DFT results

At the r²SCAN+U level, orthorhombic Mn2HoO5 (Pbam, #55) shows a Pugh's ductility index (B/G) of 1.94, a speed of longitudinal sound waves of 6.68 km s⁻¹, a transverse elastic wave velocity v_t of 3.69 km s⁻¹, an average acoustic velocity of 4.12 km s⁻¹, a Debye temperature of 554 K and a minimal lattice thermal conductivity (k_min) of 1.6 W/m-K.
According to r2SCAN, cubic Pt2Zr4N (Fd-3m, #227) (remark: metallic, and in good metals electrons carry most of the heat) has a Pugh's ductility index (B/G) of 2.35, a speed of longitudinal sound waves of 5.24 km s⁻¹, a transverse elastic wave velocity v_t of 2.73 km s⁻¹, an average acoustic velocity of 3.05 km s⁻¹, a Debye temperature of 350 K and a minimal lattice thermal conductivity (k_min) of 0.88 W/m-K.
At the r2SCAN level, tetragonal RhCoZrSi2 (I-4m2, #119) (remark: metallic, and in good metals electrons carry most of the heat) shows a Pugh's ductility index (B/G) of 1.67, a speed of longitudinal sound waves of 6.71 km s⁻¹, a transverse elastic wave velocity v_t of 3.87 km s⁻¹, an average acoustic velocity of 4.30 km s⁻¹, a Debye temperature of 526 K and a minimal lattice thermal conductivity (k_min) of 1.4 W/m-K.
According to r2SCAN, orthorhombic strontium monosilicide (Cmcm, #63) (remark: metallic, and in good metals electrons carry most of the heat) has a Pugh's ductility index (B/G) of 1.31, a speed of longitudinal sound waves of 5.14 km s⁻¹, a transverse elastic wave velocity v_t of 3.16 km s⁻¹, an average acoustic velocity of 3.49 km s⁻¹, a Debye temperature of 343 K and a minimal lattice thermal conductivity (k_min) of 0.69 W/m-K.
At the r2SCAN level, RhIr4 (I4/m) (remark: metallic, and in good metals electrons carry most of the heat) shows a Pugh's ductility index (B/G) of 1.61, a speed of longitudinal sound waves of 5.66 km s⁻¹, a transverse elastic wave velocity v_t of 3.30 km s⁻¹, an average acoustic velocity of 3.66 km s⁻¹, a Debye temperature of 451 K and a minimal lattice thermal conductivity (k_min) of 1.2 W/m-K.
At the r²SCAN+rVV10 level, trigonal copper gallium ditelluride (P3m1, #156) (remark: metallic, and in good metals electrons carry most of the heat) shows a Pugh's ductility index (B/G) of 2.60, a speed of longitudinal sound waves of 3.72 km s⁻¹, a transverse elastic wave velocity v_t of 1.87 km s⁻¹, an average acoustic velocity of 2.10 km s⁻¹, a Debye temperature of 208 K and a minimal lattice thermal conductivity (k_min) of 0.46 W/m-K. Experiment gives CuGaTe2 (I-42d) a longitudinal speed of sound of 3.985 km/s (polycrystal, ultrasonic pulse-echo), a transverse speed of sound of 2.115 km/s (polycrystal, ultrasonic pulse-echo) and a mean speed of sound of 2.312 km/s (Debye average of the speeds of sound). Experiment gives CuGaTe2 (chalcopyrite, I-42d) a Debye temperature of 182 K.
According to r²SCAN+rVV10, monoclinic AlSi2Te6 (C2/c, #15) (remark: metallic, and in good metals electrons carry most of the heat) has a Pugh's ductility index (B/G) of 1.82, a speed of longitudinal sound waves of 2.45 km s⁻¹, a transverse elastic wave velocity v_t of 1.38 km s⁻¹, an average acoustic velocity of 1.54 km s⁻¹, a Debye temperature of 143 K and a minimal lattice thermal conductivity (k_min) of 0.28 W/m-K.
At the r²SCAN+rVV10 level, rhombohedral RhCa2B (R3m, #160) (remark: metallic, and in good metals electrons carry most of the heat) shows a Pugh's ductility index (B/G) of 3.08, a speed of longitudinal sound waves of 4.53 km s⁻¹, a transverse elastic wave velocity v_t of 2.16 km s⁻¹, an average acoustic velocity of 2.43 km s⁻¹, a Debye temperature of 257 K and a minimal lattice thermal conductivity (k_min) of 0.62 W/m-K.
According to r²SCAN+rVV10, Ba6TeSe5 (C2/m) has a Pugh's ductility index (B/G) of 1.73, a speed of longitudinal sound waves of 3.71 km s⁻¹, a transverse elastic wave velocity v_t of 2.12 km s⁻¹, an average acoustic velocity of 2.36 km s⁻¹, a Debye temperature of 210 K and a minimal lattice thermal conductivity (k_min) of 0.40 W/m-K.
According to r2SCAN, high-pressure Ama2 lithium tetrahydroborate has a Pugh's ductility index (B/G) of 1.89, a speed of longitudinal sound waves of 6.52 km s⁻¹, a transverse elastic wave velocity v_t of 3.63 km s⁻¹, an average acoustic velocity of 4.04 km s⁻¹, a Debye temperature of 593 K and a minimal lattice thermal conductivity (k_min) of 1.9 W/m-K.
At the r2SCAN level, tetragonal Ga2PtPdCa (P4/nmm, #129) (remark: metallic, and in good metals electrons carry most of the heat) shows a Pugh's ductility index (B/G) of 5.82, a speed of longitudinal sound waves of 3.79 km s⁻¹, a transverse elastic wave velocity v_t of 1.41 km s⁻¹, an average acoustic velocity of 1.61 km s⁻¹, a Debye temperature of 180 K and a minimal lattice thermal conductivity (k_min) of 0.52 W/m-K.
At the r²SCAN+rVV10 level, C8H7Cl2N3S (P-1) shows a Pugh's ductility index (B/G) of 2.84, a speed of longitudinal sound waves of 3.27 km s⁻¹, a transverse elastic wave velocity v_t of 1.60 km s⁻¹, an average acoustic velocity of 1.80 km s⁻¹, a Debye temperature of 235 K and a minimal lattice thermal conductivity (k_min) of 0.69 W/m-K.
According to r2SCAN, tetragonal Mg6BaSi2 (P4/mmm, #123) (remark: metallic, and in good metals electrons carry most of the heat) has a Pugh's ductility index (B/G) of 1.30, a speed of longitudinal sound waves of 5.92 km s⁻¹, a transverse elastic wave velocity v_t of 3.65 km s⁻¹, an average acoustic velocity of 4.02 km s⁻¹, a Debye temperature of 418 K and a minimal lattice thermal conductivity (k_min) of 0.90 W/m-K.
According to r2SCAN, Ba4Lu6O13 (Iba2) has a Pugh's ductility index (B/G) of 1.90, a speed of longitudinal sound waves of 4.81 km s⁻¹, a transverse elastic wave velocity v_t of 2.68 km s⁻¹, an average acoustic velocity of 2.98 km s⁻¹, a Debye temperature of 348 K and a minimal lattice thermal conductivity (k_min) of 0.87 W/m-K.
At the r2SCAN level, monoclinic Mo3Dy2Si4 (P2_1/c, #14) (remark: metallic, and in good metals electrons carry most of the heat) shows a Pugh's ductility index (B/G) of 1.57, a speed of longitudinal sound waves of 6.20 km s⁻¹, a transverse elastic wave velocity v_t of 3.64 km s⁻¹, an average acoustic velocity of 4.03 km s⁻¹, a Debye temperature of 470 K and a minimal lattice thermal conductivity (k_min) of 1.1 W/m-K.
At the r²SCAN+U level, monoclinic MoCaO3 (C2/c, #15) shows a Pugh's ductility index (B/G) of 2.38, a speed of longitudinal sound waves of 7.36 km s⁻¹, a transverse elastic wave velocity v_t of 3.82 km s⁻¹, an average acoustic velocity of 4.27 km s⁻¹, a Debye temperature of 553 K and a minimal lattice thermal conductivity (k_min) of 1.6 W/m-K.
At the r2SCAN level, LaRh2In (P4/mmm) (remark: metallic, and in good metals electrons carry most of the heat) shows a Pugh's ductility index (B/G) of 4.02, a speed of longitudinal sound waves of 4.03 km s⁻¹, a transverse elastic wave velocity v_t of 1.74 km s⁻¹, an average acoustic velocity of 1.97 km s⁻¹, a Debye temperature of 218 K and a minimal lattice thermal conductivity (k_min) of 0.58 W/m-K.
At the r²SCAN+rVV10 level, BaPdSb (P63/mmc) (remark: metallic, and in good metals electrons carry most of the heat) shows a Pugh's ductility index (B/G) of 2.59, a speed of longitudinal sound waves of 3.59 km s⁻¹, a transverse elastic wave velocity v_t of 1.82 km s⁻¹, an average acoustic velocity of 2.04 km s⁻¹, a Debye temperature of 196 K and a minimal lattice thermal conductivity (k_min) of 0.42 W/m-K.
According to r2SCAN, orthorhombic CsNa3P4O12·4H2O (Imm2, #44) has a Pugh's ductility index (B/G) of 1.65, a speed of longitudinal sound waves of 4.66 km s⁻¹, a transverse elastic wave velocity v_t of 2.69 km s⁻¹, an average acoustic velocity of 2.99 km s⁻¹, a Debye temperature of 388 K and a minimal lattice thermal conductivity (k_min) of 1.1 W/m-K.
At the r2SCAN level, NbRh3 (P63/mmc) (remark: metallic, and in good metals electrons carry most of the heat) shows a Pugh's ductility index (B/G) of 1.97, a speed of longitudinal sound waves of 6.31 km s⁻¹, a transverse elastic wave velocity v_t of 3.47 km s⁻¹, an average acoustic velocity of 3.87 km s⁻¹, a Debye temperature of 473 K and a minimal lattice thermal conductivity (k_min) of 1.2 W/m-K.
According to r2SCAN, tetragonal ScCu4Se4 (I-42m, #121) (remark: metallic, and in good metals electrons carry most of the heat) has a Pugh's ductility index (B/G) of 2.30, a speed of longitudinal sound waves of 4.38 km s⁻¹, a transverse elastic wave velocity v_t of 2.30 km s⁻¹, an average acoustic velocity of 2.57 km s⁻¹, a Debye temperature of 280 K and a minimal lattice thermal conductivity (k_min) of 0.67 W/m-K.
According to r²SCAN+U, Na3Fe2(PO4)3 (C2/c) has a Pugh's ductility index (B/G) of 1.92, a speed of longitudinal sound waves of 7.47 km s⁻¹, a transverse elastic wave velocity v_t of 4.15 km s⁻¹, an average acoustic velocity of 4.62 km s⁻¹, a Debye temperature of 602 K and a minimal lattice thermal conductivity (k_min) of 1.7 W/m-K.
According to r2SCAN, hexagonal strontium monoaluminate (P6_3, #173) has a Pugh's ductility index (B/G) of 1.90, a speed of longitudinal sound waves of 6.50 km s⁻¹, a transverse elastic wave velocity v_t of 3.61 km s⁻¹, an average acoustic velocity of 4.02 km s⁻¹, a Debye temperature of 500 K and a minimal lattice thermal conductivity (k_min) of 1.3 W/m-K.
According to r2SCAN, TiNb3N4 (Pm-3m) (remark: metallic, and in good metals electrons carry most of the heat) has a Pugh's ductility index (B/G) of 2.16, a speed of longitudinal sound waves of 8.24 km s⁻¹, a transverse elastic wave velocity v_t of 4.41 km s⁻¹, an average acoustic velocity of 4.92 km s⁻¹, a Debye temperature of 670 K and a minimal lattice thermal conductivity (k_min) of 2.0 W/m-K.